Simulation summary

Formula	Space group	Case	expt.	Functional	Remark	Result
trigonal dizirconium carbide	P$\bar{3}$m1, No. 164	-	-	r2SCAN meta-GGA	-	bulk modulus (K) 118 GPa
orthorhombic divanadium phosphide	Pnma, No. 62	-	-	r2SCAN meta-GGA	-	plasma frequency 3.59 eV; root-mean-square Fermi velocity 3.11 ×10⁵ m/s; ρ·λ 12.8 ×10⁻¹⁶ Ω m²; lowest free-carrier plasma energy 3.30 eV; largest principal value of ω$_p$ 3.98 eV; product of resistivity and electron mean free path along the most favourable axis 10.6 ×10⁻¹⁶ Ω m²
hexagonal BaSrO$_2$	P$\bar{6}$m2, No. 187	+2% uniaxial deformation along [11$\bar{2}$0], cell otherwise fixed	-	PET-MAD-S 1.6 (machine-learned potential)	-	ΔE vs. the undeformed cell 2.762 meV per atom; stress along the uniaxial loading direction (positive for tension) 2.356 GPa
Ta(110) on MgO(001) (rock salt structure)	-	-	-	r2SCAN+rVV10	-	interfacial distance 2.54 Å
monoclinic In$_4$BAsP$_2$Sb$_2$	Cm, No. 8	-	-	mBEEF	-	computed bandgap 0.15 eV
Sc6As5Te	C2/m	(010) surface, ending in Sc2AsTe over 2 As and, on the other side, ending in 2 As over 2 Sc	-	r2SCAN meta-GGA	-	average surface formation energy 1.23 J/m²; half the trace of the mean surface stress tensor (tensile positive) 1.2 N/m
Al (111)/monolayer SnO junction	-	-	-	r2SCAN+rVV10	-	unrelaxed work of separation W$_{sep}$ 0.469 J/m²; interlayer distance 2.79 Å; contact work function 4.11 eV; ΔE$_{vac}$ on adding the sheet -0.304 eV
tetragonal RbGa$_3$	I$\bar{4}$m2, No. 119	absolute temperature 600 K	-	r2SCAN meta-GGA	-	frequency at which the normalised accumulated lattice thermal conductivity reaches 50% 35 cm-1; frequency at which the normalised accumulated lattice thermal conductivity reaches 90% 81 cm-1
non-crystalline Si$_{0.82}$B$_{0.18}$O$_{1.141}$N$_{0.513}$	-	-	-	r2SCAN+rVV10	a learned potential made the glass	harmonic vibrational heat capacity per unit mass at 500 K 1.00 J/(g K); harmonic vibrational heat capacity per unit mass at 600 K 1.08 J/(g K)
triclinic C$_{16}$H$_{16}$N$_2$O$_2$S	P$\bar{1}$, No. 2	-	-	r2SCAN + spin-orbit coupling	-	valence-band spin splitting 0.00 meV; valence-band linear Rashba/Dresselhaus spin-splitting coefficient 0.00 eV Å; conduction-band spin splitting 0.00 meV; conduction-band spin-splitting coefficient α 0.00 eV Å
CaVNiAs2	I-4m2	-	-	DFT (PBEsol)	-	E$_f$ -0.69 eV atom⁻¹
rhombohedral YAgO$_3$	R$\bar{3}$c, No. 167	in the YCuO$_3$ lattice	-	HSE06 hybrid DFT	-	computed bandgap 0.00 eV
rhombohedral Hf$_2$PdAl$_3$	R$\bar{3}$m, No. 166	in the Hf$_2$NiAl$_3$ lattice	-	OFR2	-	density of electronic states g(E) within roughly 0.2 eV on either side of the Fermi level 0.815 states/eV per atom
monoclinic NbTe$_4$Br	C2/c, No. 15	-	-	r2SCAN+rVV10	-	computed bandgap 0.42 eV
monoclinic Sc$_2$NiPtBi$_2$	Pm, No. 6	-	-	r2SCAN meta-GGA	-	computed bandgap 0.14 eV
GaAs/In$_{0.1875}$Al$_{0.8125}$As$_{0.625}$P$_{0.375}$ heterojunction grown on GaAs(001)	-	-	-	HSE06 + spin-orbit coupling	-	barrier height for electrons going from GaAs to In$_{0.1875}$Al$_{0.8125}$As$_{0.625}$P$_{0.375}$ 0.124 eV; barrier height for holes going from GaAs to In$_{0.1875}$Al$_{0.8125}$As$_{0.625}$P$_{0.375}$ 0.584 eV; computed band gap E$_g$ of GaAs 1.304 eV; computed band gap E$_g$ of In$_{0.1875}$Al$_{0.8125}$As$_{0.625}$P$_{0.375}$ 2.012 eV
tetragonal Nb$_5$Pd$_4$As$_4$	I4/m, No. 87	-	-	DFT (PBEsol)	-	T$_c$ using a Morel–Anderson pseudopotential μ* of 0.10 2.0 K; T$_c$ using a Morel–Anderson pseudopotential μ* of 0.16 0.62 K
(211) tetragonal MgP$_2$ surface	I4$_1$22, No. 98	-	-	r2SCAN meta-GGA	may be polar	surface energy γ 0.78 J/m²
La5SnSi2	I4/mcm	-	-	r2SCAN meta-GGA	-	density of states at the Fermi level with spin-orbit coupling 0.77 per eV per atom
rhombohedral Ni$_5$Cr(PO$_4$)$_6$	R3, No. 146	-	-	r2SCAN+U	-	11 component of the elastic stiffness tensor in Voigt notation 183 GPa; 12 component of the elastic stiffness tensor in Voigt notation 74.1 GPa; 13 component of the elastic stiffness tensor in Voigt notation 71.8 GPa; 33 component of the elastic stiffness tensor in Voigt notation 190 GPa; 44 component of the elastic stiffness tensor in Voigt notation 43.8 GPa; 14 component of the elastic stiffness tensor in Voigt notation 0.2 GPa
I4/m Nb5Te4(110) on Fm-3m Pd(111)	-	-	-	r2SCAN+rVV10	-	work of separation 2.40 J/m²; closest atomic contact across the interface 2.56 Å; contact potential -1.08 eV
calcite-type cadmium carbonate	-	-	formation enthalpy = -752.1 kJ/mol (powder, 298.15 K)	optB86b-vdW	-	E$_f$ -1.46 eV atom⁻¹
monoclinic AuZn$_3$Ga	P2$_1$, No. 4	-	-	r2SCAN meta-GGA	-	computed bandgap 0.00 eV
non-crystalline 37.9In$_2$O$_3$·62.1ZnO	-	-	-	r2SCAN+rVV10	a learned potential made the glass	mass per unit volume 6.389 g/cm3; E-modulus 98.079 GPa; average cation coordination number 4.962; average nearest-neighbor bond length 2.095 Å; per-atom formation energy -1.666 eV atom⁻¹